Simulation summary

crystal & space group & system & theory & remark & result & expt. \\
\hline
cubic strontium fluoride & Fm3̄m, cubic & - & LDA & without LO-TO splitting & highest phonon wavenumber at q = 0 (without LO–TO splitting) 306 cm⁻¹ & highest zone-centre phonon 383 cm⁻¹ (fluorite, 300 K) \\
LiZrPtTl & F4̄3m, cubic & - & r²SCAN+rVV10 & - & E_f -0.65 eV per atom & - \\
TiTaC & Imma, orthorhombic & (110) face, 8.7 Å film & PBEsol & - & γ_surf 2.35 J m-2 & - \\
Rb₄Ag₂Ti₃F₂₀ & I4̄m2, tetragonal & - & r²SCAN+U & - & mass density 3.03 g/cm3; formation energy ΔEcp relative to the most competing phases 86 meV atom⁻¹ & - \\
Ac₂MgNi₂ & P4/mbm, tetragonal & - & r²SCAN & - & E_f -0.17 eV per atom & - \\
Y2AsTe & P63/mmc & - & r²SCAN & - & electrical resistivity at 300 K 27.6 micro-ohm cm & - \\
Cs₃BAs₂ & C2/c, monoclinic & - & G0W0@r²SCAN, before the exciton & - & calculated QP gap Eg (G₀W₀, no e–h interaction) 2.91 eV & - \\
6H-silicon carbide & P6₃mc, hexagonal & +4.5% biaxial strain in the (0001) plane & HSE06@PBE & - & calculated lowest direct band-gap energy E_dir 3.991 eV & unstrained SiC (3C, F-43m): smallest direct gap 6.0 eV (298 K) \\
Sr3ZnN & Pm-3m & - & r²SCAN & - & maximum magnetic moment on an individual atom 0.05 μ_B; saturation magnetization 0.02 T; magnitude of the spin polarisation of the Fermi-level density of states 9 % & - \\
TiSiC₂ & R3m, rhombohedral & - & PBEsol & - & lowest optical phonon frequency at Γ (imaginary shown as negative) 164.2 cm⁻¹; average electronic part of the relative permittivity 13.28; direction-averaged n(0) 3.644 & - \\
TiW₅C₆ & R3̄m, rhombohedral & - & r²SCAN & - & calculated VBM–CBM gap 0.00 eV & - \\
Cs₂V₂ClF₅ & Amm2, orthorhombic & - & r²SCAN+U & - & maximum magnetic moment on an individual atom 2.20 μ_B; saturation magnetization 0.00 T; energy change from FM to the most stable non-FM ordering -106 meV per magnetic atom & - \\
AuCu3-type YIn₃ & Pm3̄m, cubic & -4.5% biaxial strain in the (001) plane & PBE & - & V/N 23.6 A^3/atom & unstrained YIn3 (Pm-3m): volume 24.33 Å³/atom (diffraction) \\
Tb₂Mg & I4/mmm, tetragonal & - & PBE & 4f moments left out & maximum magnetic moment on an individual atom 0.09 μ_B; saturation magnetization 0.04 T; magnitude of the spin polarisation of the Fermi-level density of states 4 %; energy change from FM to the most stable non-FM ordering 1 meV per magnetic atom & - \\
magnesium oxide & P6₃/mmc, hexagonal & - & PBEsol & - & static dielectric constant ε0 5.2 & MgO (cubic, Fm-3m): static permittivity 10 \\
Ge5SiN8 & Pm & neutral Ge vacancy (site 4 of 5), 28-atom cell & PBEsol & - & average displacement of first-nearest-neighbor atoms away from the defect site -0.020 angstrom; displacement d_max of the most displaced host atom 0.292 angstrom & - \\